HSE06 with spin-orbit coupling predicts that AuSbTe [Pca21] has a HSE06+SOC band gap of 0.39 eV, a HSE06 spin splitting at the valence band maximum of 65 meV, a VBM Rashba splitting coefficient calculated with HSE06 of 1.04 eV Å, a fraction of the valence-band-edge spin texture along a single axis (HSE06) of 100 %, an overall uniaxial spin fraction at the valence band maximum in HSE06 of 51 % and a spin splitting at the bottom of the conduction band with the HSE06 hybrid functional of 90 meV.

r²SCAN predicts that lithium zirconium nitride [P-3m1] has a harmonic vibrational heat capacity per unit volume at 298 K calculated with r2SCAN of 2.90 MJ/(m³·K).

r2SCAN+U gives CrNaO4P [Fdd2] a volumetric mass density of 3.52 g/cm3 and a ΔE vs. competing phases of 43 meV per atom.

PBE0 predicts that spinel mercury chromite has an E_f of -1.77 eV per atom.

HSE gives antimonyl bromide [Cmcm] a calculated energy band gap of 1.45 eV.

r²SCAN predicts that Ni20P6Zr3 [Fm-3m] has a volumetric mass density of 7.95 g/cm3, a ΔE vs. competing phases of 30 meV per atom, a cohesive energy of 5.08 eV per atom and a total DOS at the Fermi energy of 0.58 per eV per atom.

GGA-PBE predicts that KNbS3 [R3m] has a static dielectric constant of 27.1.

r²SCAN gives CoGa5Y [P4/mmm] an E_f of -0.45 eV per atom.

SevenNet-l3i5 (machine-learned potential) predicts that zinc-blende ZnTe has an average volume per atom of 29.6 Å³/atom. Experiment gives ZnTe (F-43m) a volume of 28.22 Å³/atom (diffraction).

DFT-LDA predicts that GeLaSi [P6_3/mmc] has an average volume per atom of 21.8 Å³/atom.

GGA-PBE predicts that MgZn2-type Ru2Sm has a volumetric mass density of 10.61 g/cm3, a ΔE vs. competing phases of -76 meV per atom and a total DOS at the Fermi energy of 1.16 per eV per atom.

r2SCAN+U predicts that F6MnNi [R-3] has a G of 40 GPa and an E-modulus of 90 GPa.

GGA-PBEsol gives I4LiNa3 [Pm-3m] an average volume per atom of 31.3 Å³/atom.

r2SCANh predicts that Ti3O3N2 [Cmcm] has a net spin moment of 0.00 μ_B/atom.

r2SCAN+D3(BJ) gives CuKTe [P4/nmm] a lowest ω_opt(Γ) (< 0 if imaginary) of -30.29 cm⁻¹.

GGA-PBEsol gives MgO4Zn3 [Amm2] a reciprocal of the direction-averaged inverse hole effective mass of 0.625 m0.